Tl$_{12}$PdLa$_{4}$ in Im$\bar{3}$m by PBEsol, quasi-harmonic to first order, at constant pressure, with the electrons' part, if any → constant-pressure heat capacity at room temperature calculated with PBEsol 440 J/(mol K)
wurtzite InSb by PBEsol → S at 298.15 K 89.48 J/(mol K); vs measured: InSb (F-43m): standard entropy = 86.2 J/(mol K) (298.15 K, evaluated compilation)
Ga$_{2}$BP$_{3}$ in P3m1 by PET-OMAD-S (machine-learned potential) → S at 298.15 K 131.64 J/(mol K)
SnNb$_{2}$C MAX phase by PBEsol, quasi-harmonic to first order, at constant pressure → constant-pressure heat capacity at room temperature calculated with PBEsol 86.0 J/(mol K)
Bi$_{2}$Au$_{3}$K$_{3}$ in R$\bar{3}$m by a learned potential, harmonic, on a structure that the potential relaxed and DFT didn't → upper-to-lower edge frequency ratio of the lowest phonon band gap (machine-learning potential, 1 if no gap) 1, zero-point vibrational energy (ZPVE) from a machine-learning interatomic potential 15.9 meV per atom, vibrational entropy at 298 K by a learned potential 409.6 J/(mol K)
IrCoSb$_{2}$ in P$\bar{3}$m1, element: Sb by a learned potential, harmonic, on a structure that the potential relaxed and DFT didn't → upper-to-lower edge frequency ratio of the lowest phonon band gap (machine-learning potential, 1 if no gap) 1.19, zero-point vibrational energy (ZPVE) from a machine-learning interatomic potential 27.5 meV per atom, vibrational entropy at 298 K by a learned potential 144.4 J/(mol K), MLIP-predicted mean antimony phonon frequency 145 cm^-1, one-dimensional root-mean-square displacement of antimony at 298 K (MLIP) 0.071 Å
rock-salt PbSe in Fm$\bar{3}$m, at 8 gigapascals by PBEsol → C$_{p}$ at room temperature 49.20 J/(mol K), S at 298.15 K 90.80 J/(mol K); vs measured: PbSe (Fm-3m) at ambient pressure: heat capacity = 50.2 J/(mol K) (298.15 K, evaluated compilation); PbSe (clausthalite, Fm-3m) at ambient pressure: standard entropy = 24.48 cal/(mol K) (298 K)
B1 YAs by PET-OMAD-S (machine-learned potential) → mean coefficient of linear thermal expansion at room temperature 8.870 ×10⁻⁶ K⁻¹, mean Gruneisen parameter ⟨γ⟩ (300 K) 1.364, C$_{p}$ at room temperature 48.10 J/(mol K), S at 298.15 K 68.22 J/(mol K)
FeF$_{2}$ in Pbca by harmonic phonons (r²SCAN+U, with PBEsol+U's Born charges) → high-to-low edge ratio of the lowest vibrational band gap in r2SCAN with a Hubbard U correction (1 if no gap exists) 1, zero-point vibrational energy (ZPVE) calculated with r2SCAN+U 47.6 meV per atom, r2SCAN+U vibrational entropy S$_{vib}$ at 298 K 72.0 J/(mol K), phonon heat capacity at 298 K in the harmonic approximation (r2SCAN+U) 65.1 J/(mol K); vs measured: FeF2 (P42/mnm): standard entropy = 87 J/(mol K) (298.15 K, evaluated compilation), heat capacity = 67.8 J/(mol K) (295.91 K)
B20 MnSi in P2$_{1}$3, double counting: fixed, kelvin: 600 by PBEsol+DMFT at 600 K with a fixed double counting, paramagnetic → paramagnetic DMFT band gap 0.0 eV, DMFT mass enhancement 2.0, linear specific-heat coefficient γ (DMFT, per f.u.) 12.8 mJ/(mol K²), largest dynamically screened local magnetic moment along a single axis in the paramagnetic phase (DMFT) 0.8 Bohr magnetons, max. local √⟨m_z²⟩ (DMFT) 2.04 Bohr magnetons; vs measured: MnSi (B20, P213): Sommerfeld coefficient = 36.8 mJ/(mol K²) (polycrystal, magnetically ordered state, zero field, relaxation calorimetry); MnSi (P213): band gap = 0 eV (a metal, no gap)
MoZr in Pm$\bar{3}$m by a learned potential, harmonic, at constant volume, on a structure that the potential relaxed and DFT didn't → harmonic heat capacity at 298 K by a learned potential 48.0 J/(mol K)
Ba2ZnTeO6 in Fm-3m by a learned potential, harmonic, on a structure that the potential relaxed and DFT didn't → upper-to-lower edge frequency ratio of the lowest phonon band gap (machine-learning potential, 1 if no gap) 1.07, zero-point vibrational energy (ZPVE) from a machine-learning interatomic potential 58.2 meV per atom, vibrational entropy at 298 K by a learned potential 228 J/(mol K)
LiLuO2 in I41/amd, element: Li by a learned potential, harmonic, at constant volume, on a structure that the potential relaxed and DFT didn't → harmonic heat capacity at 298 K by a learned potential 81.2 J/(mol K)
chalcopyrite GaAgTe$_{2}$, element: Ag by a learned potential, harmonic, at constant volume, on a structure that the potential relaxed and DFT didn't → harmonic heat capacity at 298 K by a learned potential 96.4 J/(mol K)
V$_{4}$HgO$_{8}$ in I4/m, double counting: following, kelvin: 600 by PBEsol+DMFT at 600 K → magnetic-ion contribution to the states at the poorer edge of the DMFT gap (0 if there is no gap or a wide band sets it) 0.0 %, electronic heat capacity coefficient by DMFT 143 mJ/(mol K²)
ZnKSb in P6$_{3}$/mmc by PET-OMAD-S (machine-learned potential) → S at 298.15 K 132.18 J/(mol K)